Computed values

When CaTi2O4-type MgCr2O4 is calculated with revPBE, the c33 is 325 GPa, the c44 is 109 GPa and the c66 is 100 GPa.
When ZnSe [No. 225] is calculated with r2SCAN+rVV10, the incompressibility is 85 GPa. Measurements on ZnSe (F-43m) find a bulk modulus of 62.4 GPa.
We ran r²SCAN on Ta5Mo4Pt [No. 123] and found that its real part of the relative permittivity at 633 nm is -3.1 and its ε2 at 633 nm is 26.
We ran r²SCAN on BaB4O7 [No. 31] and found that its frequency of the highest phonon mode is 1346 cm⁻¹, its maximum ωLO(Γ) is 1346 cm⁻¹, its first moment of the normalized phonon density of states is 629 cm⁻¹, its Debye temp. (from avg. phonon frequency) is 1206 K, its largest frequency gap in the phonon band structure is 0 cm⁻¹ and its zero-point vibrational energy is 116.9 meV per atom.
When UAs [R-3m] is calculated with r²SCAN, the 6d-projected electron count per U site in the occupied bands is 2.4, the 5f-projected electron count per U site in the occupied bands is 3.0, the occupied U 5f band centre relative to EF is -0.55 eV, the 4s-projected electron count per As site in the occupied bands is 1.4, the occupied As 4s band centre relative to EF is -10.59 eV and the 4p-projected electron count per As site in the occupied bands is 3.5.
When F_O in Pb2ZrTiO6 [No. 99] (site 1b at 0.5 0.5 0.85) is calculated with r2SCAN with HSE06 band edges (remark: further charges may be stable), the donor level (1+/0) above Ev is 2.78 eV and the donor level (1+/0) below Ec is 0.70 eV.
We ran r²SCAN on NdCrOSe2 [No. 12] (at 600 K) and found that its median mean free path of heat-carrying phonons is 14 nm, its median vg (heat carriers) is 2.3 km/s and its median lifetime of heat-carrying phonons is 5.8 ps.
When Ca6InGaO2 [No. 225] (at 4 GPa) is calculated with HSE, the lowest optical phonon frequency at Γ (imaginary shown as negative) is 53.82 cm⁻¹.
When MgScCrS4 [No. 74] is calculated with r²SCAN, the energy separation to the next valence band of the same spin is 0.00 eV.
When neutral v_C in Y2Fe17C3 [No. 166] (C-rich) is calculated with r²SCAN, the formation energy E_f is 0.46 eV.
We ran HSE on Au2HgSiS3Se [Cm] (remark: without LO-TO splitting) and found that its highest phonon wavenumber at q = 0 (without LO–TO splitting) is 520 cm⁻¹.
When NaIn4I5 [No. 166] is calculated with GGA-PBEsol, the cell volume per atom is 38.3 Å³ per atom.
When Ca2Ni3IrGa4 [No. 115] is calculated with r²SCAN, the incompressibility is 105 GPa.
When Bi4GeSe7 [No. 164] is calculated with r2SCAN+SOC (remark: The undoped crystal's own electrons and holes change the coefficient by 10 μV/K or more up to 10¹⁸ per cm³ at 300 K, up to 10¹⁹ at 600 K and up to 10²⁰ at 900 K, and the second set's often at heavier doping and lower temperature too. Those values, of which some even have their sign reversed, hang on the gap, and on giving electrons and holes the same relaxation time. r2SCAN usually makes a gap too narrow. HSE06 gives these bands a gap of 0.23 eV), the S (undoped, τ ∝ 1/DOS, 300 K) is -132 μV/K, the S (undoped, τ ∝ 1/DOS, 600 K) is -116 μV/K and the S (undoped, τ ∝ 1/DOS, 900 K) is -94 μV/K.
We ran r2SCANh on SrGeO3 [Pm-3m] and found that its calculated minimum direct energy gap is 2.73 eV. In the lab, it shows a smallest direct gap of 3.5 eV (cubic perovskite).
We ran AM05 on Mg3ZnSe4 [I-42m] and found that its calculated band gap is 2.27 eV.
We ran r2SCAN+U on MgNiFe4O8 [No. 12] and found that its net spin moment is 0.14 μ_B/atom. In the lab, MgNiFe4O8 (alloy, Fd-3m) shows a saturation moment per atom of 0.2132 μB (nanostructure, 5 K, SQUID saturation magnetization).
When LiYW2O8 [No. 13] is calculated with r²SCAN, the calculated band gap is 4.05 eV.
We ran HSE on Rb2SiS4 [No. 12] and found that its calculated minimum direct energy gap is 3.62 eV and its calculated band gap with SOC is 3.60 eV.
When ordered Sn0.8Ge0.2Se [No. 79] is calculated with GGA-PBEsol, the lowest optical phonon frequency at Γ (imaginary shown as negative) is 25.69 cm⁻¹.
When Zn3(AsO4)2 [No. 14] is calculated with r2SCAN shifted to the HSE06 gap, the static refractive index n(0) is 1.79, the electronic dielectric constant is 3.20, the n(589 nm) is 1.81, the zero-frequency electronic birefringence Δn(0) is 0.022, the birefringence Δn at 589 nm is 0.022 and the Abbe coefficient is 43.
When TiSe2 [No. 136] is calculated with r2SCAN+rVV10, the electronic density of states near the Fermi level (within about 0.2 eV) is 0.143 states/eV per atom.
We ran r2SCAN+rVV10 on a hexagonal Zn(0001)/hexagonal Zr(0001) stack and found that its ideal work of separation is 2.96 J/m², its minimum distance across the interface d_min is 2.67 angstrom and its work function of Zn minus that of Zr is -0.05 eV.
We ran MACE-MPA-0 (machine-learned potential) on Cu3BS4 [No. 121] and found that its GH is 32.27 GPa, its E_Hill is 86.66 GPa, its c11 is 117.0 GPa, its c12 is 80.85 GPa, its c13 is 76.61 GPa and its c33 is 124.9 GPa.